First-principles data

CoMo2S4 (0 0 1) surface (C2/m), 16.1 Å thin film
functional: r²SCAN
work function Φ: 5.11 eV

GeSiTi (0 1 0) surface (Fdd2), 8.6 Å thin film
functional: GGA-PBEsol
work function Φ: 3.90 eV

LaPt (1 1 0) surface (Pm-3m)
functional: r²SCAN
work function Φ: 2.60 eV

B2BaIr6 (0 0 1) surface (P4/mmm)
functional: GGA-PBE
work function Φ: 1.78 eV

Ac2MgNi2 (P4/mbm), (110) surface, no spin
functional: r²SCAN
work function Φ: 2.90 eV

MgNi2Sb (1 1 0) surface (Fm-3m), non-spin-polarized
functional: r2SCAN+rVV10
work function Φ: 4.17 eV

Pt2TiSn (Fm-3m), (111) surface
functional: r2SCAN+rVV10
work function Φ: 4.75 eV

Mo5Nb (0 1 0) surface (Cmmm), 6.7 Å thin film
functional: GGA-PBEsol
work function Φ: 4.81 eV

HfZr2 (11-20) surface (P-6m2)
functional: r²SCAN
work function Φ: 4.24 eV

AuO2 (I41/amd), (001) surface, 9.5 Å film
functional: GGA-PBEsol
work function Φ: 6.49 eV

GaIr3La2 (0001) surface (R-3m)
functional: r²SCAN
work function Φ: 2.64 eV

TaS2, sheet, two layers, turned 180°, S over a hollow
functional: PBE+D3(BJ)
work function Φ: 5.94 eV

silicon dicarbide (SiC2) (P-3m1), (11-20) facet, 8.7 Å thin film
functional: GGA-PBEsol
work function Φ: 4.90 eV

CuSe2 (Pnnm), (010) surface, 12.5 Å film
functional: GGA-PBEsol
work function Φ: 5.19 eV

orthorhombic iridium monosilicide (0 0 1) surface, 12.5 Å thin film
functional: GGA-PBE
work function Φ: 4.85 eV
measured: IrSi (Pnma): work function 5.08 eV (photoemission in UHV)

AuBa2Pd (1 0 1) surface (P2_1/m)
functional: r²SCAN
work function Φ: 1.96 eV

L12 Ni3Pt (1 1 1) surface (Pm-3m), 10.6 Å thin film
functional: PW91
work function Φ: 4.95 eV

Mo2Y (1 1 1) surface (Fd-3m)
functional: GGA-PBE
work function Φ: 2.77 eV

silver (Ag) (Fm-3m), (0 0 1) facet, 18.2 Å thin film
functional: GGA-PBEsol
work function Φ: 4.39 eV
measured: work function 4.64 eV (fcc, single crystal, (001) face)

bcc Fe (Im-3m), (111) surface, 7.3 Å film
functional: GGA-PBE
work function Φ: 3.88 eV
measured: work function 4.81 eV ((111) face)

nickel monoaluminide (NiAl) (R-3m), (10-10) facet, 4.7 Å thin film
functional: GGA-PBE
work function Φ: 4.49 eV
measured: NiAl (Pm-3m): work function 4.8 eV (single crystal, (110) face)

LaN2Ni2Sr (0 0 1) surface (P-4m2)
functional: r²SCAN
work function Φ: 2.37 eV

hexagonal close-packed ruthenium (10-12) surface
functional: GGA-PBE
work function Φ: 4.59 eV
measured: Ru (hexagonal close packed, P63/mmc): work function 4.71 eV

CuO2Sn (P4mm), sheet, 2-layer
functional: PBE+D3(BJ)
remark: doubtful
work function Φ: 5.06 eV